With MACE-MPA-0 (machine-learned potential), we obtain for GaRhSr (P4/nmm, no. 129) a VRH shear modulus G of 21.64 GPa, a polycrystalline Young's modulus (Hill) of 52.30 GPa, a C11 of 78.03 GPa, a C12 of 22.45 GPa, a C13 of 16.60 GPa and a C33 of 30.94 GPa. With MEAM (force field), we obtain for CrNi4 (I4/m) a VRH shear modulus G of 79.49 GPa, a polycrystalline Young's modulus (Hill) of 208.9 GPa, a C11 of 271.9 GPa, a C12 of 131.5 GPa, a C13 of 157.5 GPa and a C33 of 245.1 GPa. Calculations on F$_6$HgPb$_2$ (Immm, no. 71) with PET-MAD-S 1.6 (machine-learned potential) yield a VRH shear modulus G of 20.59 GPa, a polycrystalline Young's modulus (Hill) of 56.92 GPa, a VRH Poisson's ratio of 0.382, a longitudinal sound velocity v$_l$ (polycrystalline) of 3.607 km s⁻¹, a S-wave velocity of the polycrystalline material of 1.575 km s⁻¹ and a Debye characteristic temperature from elastic data of 209.2 K. Calculations on ClFGdI (R3m, no. 160) with SevenNet-l3i5+D3(BJ) (machine-learned potential) yield a VRH shear modulus G of 11.43 GPa, a polycrystalline Young's modulus (Hill) of 29.46 GPa, a C11 of 80.54 GPa, a C12 of 39.78 GPa, a C13 of 3.37 GPa and a C33 of 19.72 GPa. Calculations on O$_3$SiZn (Amm2, no. 38) with GGA-PBEsol yield a VRH shear modulus G of 43.15 GPa, a polycrystalline Young's modulus (Hill) of 114.4 GPa, a VRH Poisson's ratio of 0.325, a longitudinal sound velocity v$_l$ (polycrystalline) of 6.808 km s⁻¹ and a S-wave velocity of the polycrystalline material of 3.463 km s⁻¹. With PET-OMat-S (machine-learned potential), we obtain for AlC$_3$MoNb$_2$ (R3m, no. 160) a VRH shear modulus G of 50.17 GPa, a polycrystalline Young's modulus (Hill) of 140.0 GPa, a C11 of 407.4 GPa, a C12 of 134.3 GPa, a C13 of 133.6 GPa and a C33 of 380.3 GPa. With PET-MAD-S 1.6 (machine-learned potential), we obtain for Au4Sn2BiSb (P2) a VRH shear modulus G of 12.30 GPa, a polycrystalline Young's modulus (Hill) of 35.19 GPa, a highest Γ-point phonon frequency of the simulation cell of 131.8 cm⁻¹, a relative energy E$_{rel}$ (reference: I4/mmm ordering) of 0.210 meV/atom, a VRH Poisson's ratio of 0.430 and a longitudinal sound velocity v$_l$ (polycrystalline) of 2.909 km s⁻¹. With PET-MAD-S 1.6 (machine-learned potential), we obtain for Cu2SiTe3 (Cm) (Cm order) a VRH shear modulus G of 19.62 GPa, a polycrystalline Young's modulus (Hill) of 52.65 GPa, a highest Γ-point phonon frequency of the simulation cell of 346.9 cm⁻¹, a relative energy E$_{rel}$ (reference: Cc ordering) of 63.60 meV/atom, a VRH Poisson's ratio of 0.342 and a longitudinal sound velocity v$_l$ (polycrystalline) of 3.792 km s⁻¹. Calculations on GeMnO$_3$ (R32, no. 155) with rigid-ion Morse (force field) (remark: not the ground state) yield a VRH shear modulus G of 86.29 GPa, a polycrystalline Young's modulus (Hill) of 222.9 GPa, a C11 of 288.2 GPa, a C12 of 128.7 GPa, a C13 of 102.1 GPa and a C33 of 363.3 GPa. Calculations on AlIn$_3$NSb$_3$ (Amm2, no. 38) with PET-MAD-S 1.6 (machine-learned potential) yield a VRH shear modulus G of 20.33 GPa, a polycrystalline Young's modulus (Hill) of 54.07 GPa, a VRH Poisson's ratio of 0.330, a Vickers hardness (empirical model) of 3.070 GPa, a longitudinal sound velocity v$_l$ (polycrystalline) of 3.792 km s⁻¹ and a S-wave velocity of the polycrystalline material of 1.911 km s⁻¹. With EAM (force field), we obtain for CoPd$_5$Pt$_2$ (I4/mmm, no. 139) a VRH shear modulus G of 65.09 GPa, a polycrystalline Young's modulus (Hill) of 178.8 GPa, a C11 of 291.4 GPa, a C12 of 213.3 GPa, a C13 of 207.8 GPa and a C33 of 285.2 GPa. Calculations on CoPt3 (P4/mmm) with MEAM (force field) yield a VRH shear modulus G of 77.16 GPa, a polycrystalline Young's modulus (Hill) of 210.4 GPa, a C11 of 376.9 GPa, a C12 of 206.6 GPa, a C13 of 212.4 GPa and a C33 of 303.7 GPa. With GGA-PBEsol, we obtain for BaB2SiTe6 (P1) a VRH shear modulus G of 16.80 GPa, a polycrystalline Young's modulus (Hill) of 42.74 GPa, a VRH Poisson's ratio of 0.272, a longitudinal sound velocity v$_l$ (polycrystalline) of 3.077 km s⁻¹ and a S-wave velocity of the polycrystalline material of 1.723 km s⁻¹. With PET-OMat-S (machine-learned potential), we obtain for LuAs2P (Pm) a VRH shear modulus G of 47.56 GPa, a polycrystalline Young's modulus (Hill) of 116.5 GPa, a VRH Poisson's ratio of 0.225, a longitudinal sound velocity v$_l$ (polycrystalline) of 4.296 km s⁻¹, a S-wave velocity of the polycrystalline material of 2.559 km s⁻¹ and a Debye characteristic temperature from elastic data of 309.0 K. Calculations on Ag$_7$Nb (Fm$\bar{3}$m, no. 225) with GGA-PBEsol (remark: doubtful: the cells may be in different spin or electronic states, so their differences needn't come from the stated change) yield a VRH shear modulus G of 36.68 GPa, a polycrystalline Young's modulus (Hill) of 100.3 GPa, a C11 of 152.9 GPa, a C12 of 113.8 GPa and a C44 of 55.78 GPa. Calculations on Ag$_2$PtTi (P2$_1$/m, no. 11) with PET-OMat-S (machine-learned potential) yield a VRH shear modulus G of 47.28 GPa, a polycrystalline Young's modulus (Hill) of 125.7 GPa, a VRH Poisson's ratio of 0.329, a longitudinal sound velocity v$_l$ (polycrystalline) of 4.038 km s⁻¹, a S-wave velocity of the polycrystalline material of 2.037 km s⁻¹ and a Debye characteristic temperature from elastic data of 266.0 K. With PET-MAD-S 1.6 (machine-learned potential), we obtain for ordered Rb$_{0.2}$K$_{0.8}$F (C2/m, no. 12) a VRH shear modulus G of 18.72 GPa, a polycrystalline Young's modulus (Hill) of 47.53 GPa, a VRH Poisson's ratio of 0.270, a longitudinal sound velocity v$_l$ (polycrystalline) of 4.548 km s⁻¹, a S-wave velocity of the polycrystalline material of 2.554 km s⁻¹ and a Debye characteristic temperature from elastic data of 314.4 K. With GGA-PBEsol, we obtain for In6PAs4Sb (P3m1) a VRH shear modulus G of 24.55 GPa, a polycrystalline Young's modulus (Hill) of 63.98 GPa, a C11 of 88.29 GPa, a C12 of 41.18 GPa, a C13 of 30.31 GPa and a C33 of 106.7 GPa. Calculations on HfN$_2$Sc$_2$ (Immm, no. 71) with MACE-MPA-0 (machine-learned potential) yield a VRH shear modulus G of 100.9 GPa, a polycrystalline Young's modulus (Hill) of 247.7 GPa, a VRH Poisson's ratio of 0.228, a longitudinal sound velocity v$_l$ (polycrystalline) of 6.357 km s⁻¹, a S-wave velocity of the polycrystalline material of 3.775 km s⁻¹ and a Debye characteristic temperature from elastic data of 517.6 K. With PET-OMat-S (machine-learned potential), we obtain for ordered InP$_{0.625}$As$_{0.25}$Sb$_{0.125}$ (Amm2, no. 38) a VRH shear modulus G of 27.97 GPa, a polycrystalline Young's modulus (Hill) of 71.00 GPa, a VRH Poisson's ratio of 0.269 and a Vickers hardness (empirical model) of 4.223 GPa. With EAM (force field), we obtain for AuPt$_7$ (Fm$\bar{3}$m, no. 225) a VRH shear modulus G of 52.43 GPa, a polycrystalline Young's modulus (Hill) of 147.6 GPa, a C11 of 316.9 GPa, a C12 of 242.1 GPa, a C44 of 65.70 GPa and a VRH Poisson's ratio of 0.408. Calculations on Al$_8$Cu (I4/mmm, no. 139) with PET-OMat-S (machine-learned potential) yield a VRH shear modulus G of 26.76 GPa, a polycrystalline Young's modulus (Hill) of 72.14 GPa, a C11 of 116.5 GPa, a C12 of 58.51 GPa, a C13 of 62.21 GPa and a C33 of 111.7 GPa. Calculations on Al$_2$Co (P4/mmm, no. 123) with SevenNet-l3i5 (machine-learned potential) yield a VRH shear modulus G of 67.95 GPa, a polycrystalline Young's modulus (Hill) of 173.0 GPa, a highest Γ-point phonon frequency of the simulation cell of 375.5 cm⁻¹, a VRH Poisson's ratio of 0.273, a longitudinal sound velocity v$_l$ (polycrystalline) of 7.199 km s⁻¹ and a S-wave velocity of the polycrystalline material of 4.022 km s⁻¹. Calculations on BeK$_2$P$_2$Rb$_2$ (R$\bar{3}$m, no. 166) with PET-OMAD-S (machine-learned potential) yield a VRH shear modulus G of 5.63 GPa, a polycrystalline Young's modulus (Hill) of 15.19 GPa, a C11 of 28.98 GPa, a C12 of 11.15 GPa, a C13 of 8.20 GPa and a C33 of 39.90 GPa. With PET-OMat-S (machine-learned potential), we obtain for InMg$_4$Pd (I422, no. 97) a VRH shear modulus G of 12.23 GPa, a polycrystalline Young's modulus (Hill) of 34.04 GPa, a C11 of 61.78 GPa, a C12 of 59.84 GPa, a C13 of 29.37 GPa and a C33 of 111.8 GPa. Calculations on Ag$_2$GeIn$_2$O$_6$ (C2/m, no. 12) with MACE-MPA-0+D3(BJ) (machine-learned potential) yield a VRH shear modulus G of 26.15 GPa, a polycrystalline Young's modulus (Hill) of 70.65 GPa, a VRH Poisson's ratio of 0.351, a longitudinal sound velocity v$_l$ (polycrystalline) of 4.311 km s⁻¹, a S-wave velocity of the polycrystalline material of 2.066 km s⁻¹ and a Debye characteristic temperature from elastic data of 279.6 K. Calculations on SeSiZn (P3m1, no. 156) with PET-MAD-S 1.6 (machine-learned potential) yield a VRH shear modulus G of 35.28 GPa, a polycrystalline Young's modulus (Hill) of 89.74 GPa, a C11 of 113.9 GPa, a C12 of 35.79 GPa, a C13 of 42.17 GPa and a C33 of 123.2 GPa. Calculations on ordered Cs$_{0.5}$Rb$_{0.5}$MgSb (P4mm, no. 99) with PET-MAD-S 1.6 (machine-learned potential) yield a VRH shear modulus G of 13.42 GPa, a polycrystalline Young's modulus (Hill) of 32.93 GPa, a C11 of 47.66 GPa, a C12 of 5.48 GPa, a C13 of 12.20 GPa and a C33 of 28.40 GPa. Experimentally, unstrained CoSi (P213) has a C11 of 345.3 GPa (single crystal, 300 K), a C12 of 133.2 GPa (single crystal, 6.5 K, sound velocities) and a C44 of 115.9 GPa (single crystal, 300 K). Calculations on CoSi (P2$_1$3, no. 198) (using the VSi cell parameters) with PET-OMAD-S (machine-learned potential) yield a VRH shear modulus G of 48.13 GPa, a polycrystalline Young's modulus (Hill) of 104.5 GPa, a C11 of 78.18 GPa, a C12 of 23.85 GPa, a C44 of 70.57 GPa and a VRH Poisson's ratio of 0.085. Calculations on Au$_2$Rb$_2$Te$_4$Th (C2/m, no. 12) with PET-MAD-S 1.6 (machine-learned potential) yield a VRH shear modulus G of 7.38 GPa, a polycrystalline Young's modulus (Hill) of 19.46 GPa, a VRH Poisson's ratio of 0.318, a longitudinal sound velocity v$_l$ (polycrystalline) of 2.058 km s⁻¹, a S-wave velocity of the polycrystalline material of 1.063 km s⁻¹ and a Debye characteristic temperature from elastic data of 106.4 K. Calculations on CoPSe (Pmn21) with MACE-MPA-0 (machine-learned potential) yield a VRH shear modulus G of 82.40 GPa, a polycrystalline Young's modulus (Hill) of 207.1 GPa, a VRH Poisson's ratio of 0.257, a longitudinal sound velocity v$_l$ (polycrystalline) of 6.364 km s⁻¹, a S-wave velocity of the polycrystalline material of 3.641 km s⁻¹ and a Debye characteristic temperature from elastic data of 488.0 K. Calculations on Ge$_2$O$_7$ScY (C2, no. 5) with GGA-PBEsol yield a VRH shear modulus G of 39.32 GPa, a polycrystalline Young's modulus (Hill) of 107.2 GPa, a VRH Poisson's ratio of 0.364, a longitudinal sound velocity v$_l$ (polycrystalline) of 6.363 km s⁻¹ and a S-wave velocity of the polycrystalline material of 2.946 km s⁻¹.